{"compound": "BAsO3", "space_group": "R3", "method": "r2SCAN+rVV10", "shear modulus G [GPa]": 20, "modulus of elasticity [GPa]": 51}
{"compound": "Al1 Cu1", "space_group": "Pm-3m", "lab value": "Al1 Cu1 (C2/m): volume = 14.03 Å³/atom (diffraction)", "method": "DFT-r2SCAN", "V/N [Å³ per atom]": 12.9}
{"compound": "La2Sc3Ga4", "space_group": "P21/c", "method": "DFT-r2SCAN", "nearest-neighbour Ga–Ga distance [angstrom]": 2.63, "nearest-neighbour Sc–Ga distance [angstrom]": 2.86, "nearest-neighbour La–Ga distance [angstrom]": 3.11}
{"compound": "Cu3 S8 Tl3 V2", "space_group": "C2", "method": "r2SCAN + spin-orbit coupling", "r2SCAN gap with SOC [eV]": 1.17}
{"compound": "C3 Fe17 Pr2", "space_group": "R-3m", "method": "DFT-r2SCAN", "average volume of praseodymium atoms by Bader partitioning [Å³]": 18.1, "average volume of iron atoms by Bader partitioning [Å³]": 12.7, "average volume of carbon atoms by Bader partitioning [Å³]": 10.5}
{"compound": "Mg23 Rh1 Y6", "space_group": "Fm-3m", "method": "DFT-r2SCAN", "nearest-neighbour Y–Rh distance [angstrom]": 2.77, "nearest-neighbour Mg–Mg distance [angstrom]": 2.92}
{"compound": "Al2 Mg2 Se5", "space_group": "P-3m1", "system": "self-trapped electron polaron", "method": "r2SCAN+rVV10", "remark": "no self-trapped carrier was found", "energy gain of the trapped state over the delocalized state [eV]": 0.00}
{"compound": "CsCaAsS4", "space_group": "P21/m", "method": "r2SCAN+rVV10", "Vzz at the Cs nucleus [×10²¹ V/m²]": 6.28, "ηQ(Cs)": 0.31, "Cs quadrupolar coupling magnitude [MHz]": 0.521, "highest ν_NQR(Cs) [MHz]": 0.111, "Vzz at the Ca nucleus [×10²¹ V/m²]": 1.67, "ηQ(Ca)": 0.88}
{"compound": "FeSn2V3(PO4)6", "space_group": "P1", "method": "r2SCAN+U", "V/N [Å³ per atom]": 12.9}
{"compound": "SrPd3AgIn", "space_group": "P-6m2", "method": "DFT-r2SCAN", "Im ε_inter at ħω = 3 eV": 7.4, "Im ε_inter at ħω = 5 eV": 4.0}
{"compound": "Li1 Mg2 N4 Tc1", "space_group": "Pmn2_1", "method": "r2SCAN shifted to the HSE06 gap", "threshold energy for direct absorption of 1 per micrometer [eV]": 3.26, "calculated offset of the absorption onset above the band gap [eV]": 0.09, "threshold energy for direct absorption of 10 per micrometer [eV]": 3.31, "absorption coefficient at 589 nm from direct transitions [per μm]": 0.00, "photovoltaic efficiency limit of a 0.5 μm film from direct optical transitions [%]": 2.4}
{"compound": "bismuth copper oxyselenide", "space_group": "P4/nmm", "lab value": "Young's modulus = 76.5 GPa (tetragonal, ZrSiCuAs type)", "method": "DFT-r2SCAN", "shear modulus G [GPa]": 33, "modulus of elasticity [GPa]": 88}
{"compound": "Ni5 Sc4 Sr1", "space_group": "P4/mmm", "method": "DFT-r2SCAN", "remark": "metallic, and in good metals electrons carry most of the heat", "Pugh's ratio B/G": 2.33, "compressional wave velocity [km s⁻¹]": 5.13, "transverse sound velocity [km s⁻¹]": 2.68, "mean sound velocity vm [km s⁻¹]": 3.00, "Debye temp. [K]": 348, "minimal lattice thermal conductivity (k_min) [W/(m K)]": 0.89}
{"compound": "Co1 Fe3 Ni8", "space_group": "C2/m", "method": "MACE-MPA-0 (machine-learned potential)", "V/N [Å³ per atom]": 11.2}
{"compound": "Ce1 Li2 Mn1 S4", "space_group": "Imma", "method": "DFT-r2SCAN", "total magnetic moment per atom [μB/atom]": 0.00}
{"compound": "C15H8Br2N2", "space_group": "P-1", "method": "r2SCAN+rVV10", "elastic constant C45 [GPa]": -1.3, "elastic constant C46 [GPa]": -0.4, "elastic constant C56 [GPa]": -0.9}